compound, symmetry, method, result, measured
SSe, C2, r²SCAN and r²SCAN+rVV10, "n for E ∥ (θ = 82° from z, φ = 180° from x) 2.241; refractive index n_b (E ∥ b) 2.322; n for E ∥ (θ = 8° from z, φ = 0° from x) 2.956", -
IrSSi, P21, r2SCAN, "n for E ∥ (θ = 87° from z, φ = 0° from x) 3.726; refractive index n_b (E ∥ b) 3.729; n for E ∥ (θ = 3° from z, φ = 180° from x) 3.800", -
CdMgTe2, Pmc21, r²SCAN and r²SCAN+rVV10, n (E ∥ a) 2.445; refractive index n_b (E ∥ b) 2.431; refractive index for light polarized along the c axis 2.455, -
AgAuF6, P312, r2SCAN, n (E ⊥ c) 2.844; refractive index for light polarized along the c axis 3.480, -
ZrSe2, P63mc, r²SCAN and r²SCAN+rVV10, n (E ⊥ c) 3.524; refractive index for light polarized along the c axis 2.400, -
InMg2N4P, Pmn21, r2SCAN, n (E ∥ a) 2.251; refractive index n_b (E ∥ b) 2.069; refractive index for light polarized along the c axis 2.175, -
BeCd3Te4, I-42m, r²SCAN and r²SCAN+rVV10, n (E ⊥ c) 2.738; refractive index for light polarized along the c axis 2.708, -
Na3Sr3GaP4, P63mc, r2SCAN, n (E ⊥ c) 2.539; refractive index for light polarized along the c axis 2.649, -
Na3La2(BO3)3, Amm2, r2SCAN, n (E ∥ a) 1.752; refractive index n_b (E ∥ b) 1.726; refractive index for light polarized along the c axis 1.729, -
B4BaO7, Pmn21, r2SCAN, n (E ∥ a) 1.777; refractive index n_b (E ∥ b) 1.779; refractive index for light polarized along the c axis 1.777, "B4BaO7 (P21/c): refractive index = 1.594 (powder, at 589 nm, least principal value, grain immersion in white light), refractive index = 1.666 (powder, at 589 nm, greatest principal value, grain immersion in white light)"
SrZnSnSe4, Ama2, r²SCAN and r²SCAN+rVV10, n (E ∥ a) 2.329; refractive index n_b (E ∥ b) 2.440; refractive index for light polarized along the c axis 2.646, -
AgBiO8W2, I-4, r2SCAN, n (E ⊥ c) 2.263; refractive index for light polarized along the c axis 2.186, -
Y2Si3O3N4, P-421m, r2SCAN, n (E ⊥ c) 2.045; refractive index for light polarized along the c axis 2.042, -
H3NO6Sr2, P-62m, r2SCAN, n (E ⊥ c) 1.670; refractive index for light polarized along the c axis 1.590, -
Br4CsTl, P212121, r2SCAN, n (E ∥ a) 1.887; refractive index n_b (E ∥ b) 1.888; refractive index for light polarized along the c axis 1.894, -
GePtS, Pca21, r2SCAN, n (E ∥ a) 3.981; refractive index n_b (E ∥ b) 3.933; refractive index for light polarized along the c axis 4.010, -
Sr(OH)2·H2O, Pmc21, r2SCAN, n (E ∥ a) 1.638; refractive index n_b (E ∥ b) 1.615; refractive index for light polarized along the c axis 1.591, -
MoS4W, P-6m2, r²SCAN and r²SCAN+rVV10, n (E ⊥ c) 3.731; refractive index for light polarized along the c axis 2.367, -
Ag2AlSbTe4, I-4, r2SCAN, n (E ⊥ c) 3.290; refractive index for light polarized along the c axis 3.333, -
BaCu2S4Si, I222, r2SCAN, n (E ∥ a) 2.427; refractive index n_b (E ∥ b) 2.306; refractive index for light polarized along the c axis 2.333, -
AsIn3S3, Cm, r²SCAN and r²SCAN+rVV10, "n for E ∥ (θ = 23° from z, φ = 0° from x) 2.503; n for E ∥ (θ = 67° from z, φ = 180° from x) 2.576; refractive index n_b (E ∥ b) 2.650", -
In2SeS2, I41md, r²SCAN and r²SCAN+rVV10, n (E ⊥ c) 2.208; refractive index for light polarized along the c axis 2.152, -
Ga4HgP4Se, R3m, r2SCAN, n (E ⊥ c) 3.092; refractive index for light polarized along the c axis 3.200, -
CaSSeSr, R3m, r²SCAN and r²SCAN+rVV10, n (E ⊥ c) 2.169; refractive index for light polarized along the c axis 2.167, -
S2Se, C2, r2SCAN, n (E ∥ a) 2.157; refractive index n_b (E ∥ b) 2.364; refractive index for light polarized along the c axis 3.059, -
N2O3Zr3, Cm, r2SCAN, "n for E ∥ (θ = 85° from z, φ = 180° from x) 2.202; n for E ∥ (θ = 5° from z, φ = 0° from x) 2.324; refractive index n_b (E ∥ b) 2.449", -
Ag2CdGa2S8Zn3, P1, r2SCAN, "n for E ∥ (θ = 76° from z, φ = 89° from x) 2.382; n for E ∥ (θ = 16° from z, φ = −63° from x) 2.391; n for E ∥ (θ = 83° from z, φ = −179° from x) 2.413", -
MgRh2SnO6, R3, r2SCAN, n (E ⊥ c) 2.754; refractive index for light polarized along the c axis 2.843, -
Zr2Se3S, Pmn21, r2SCAN, n (E ∥ a) 3.439; refractive index n_b (E ∥ b) 3.413; refractive index for light polarized along the c axis 2.341, -
C2CaN2O2, R3c, r2SCAN, n (E ⊥ c) 1.869; refractive index for light polarized along the c axis 1.563, -
Bi10O24Se3, C2, r2SCAN, "n for E ∥ (θ = 2° from z, φ = 180° from x) 2.122; refractive index n_b (E ∥ b) 2.184; n for E ∥ (θ = 88° from z, φ = 0° from x) 2.230", -